VAsO4 (space group P21/c)
functional: r²SCAN
single-crystal elastic constant C11: 227 GPa
single-crystal elastic constant C12: 66.9 GPa
single-crystal elastic constant C13: 64.1 GPa
single-crystal elastic constant C22: 231 GPa
single-crystal elastic constant C23: 69.3 GPa
single-crystal elastic constant C33: 89.4 GPa

nickel monophosphide (space group Cmc2_1, #36)
functional: r²SCAN
L*: 78
redness (a*): -1
b* (CIELAB color): 2
CIE 1976 a,b chroma: 2

B2 CoGa (space group Pm-3m), at 5 GPa
functional: r2SCAN+SOC
V/N: 11.2 A^3/atom
measured: CoGa (Pm-3m) at ambient pressure: volume 11.92 Å³/atom (diffraction)

orthorhombic-I hafnium oxide (space group Pbca, #61), T = 300 K
functional: r²SCAN
lattice thermal conductivity along the a axis: 16 W m-1 K-1
lattice thermal conductivity along the b axis: 13 W m-1 K-1
κph ∥ c: 15 W m-1 K-1
measured: HfO2 (monoclinic, P21/c): thermal conductivity 1.14 W/(m K); HfO2 (phase not stated): thermal conductivity 1.14 W/(m K) (298 to 698 K)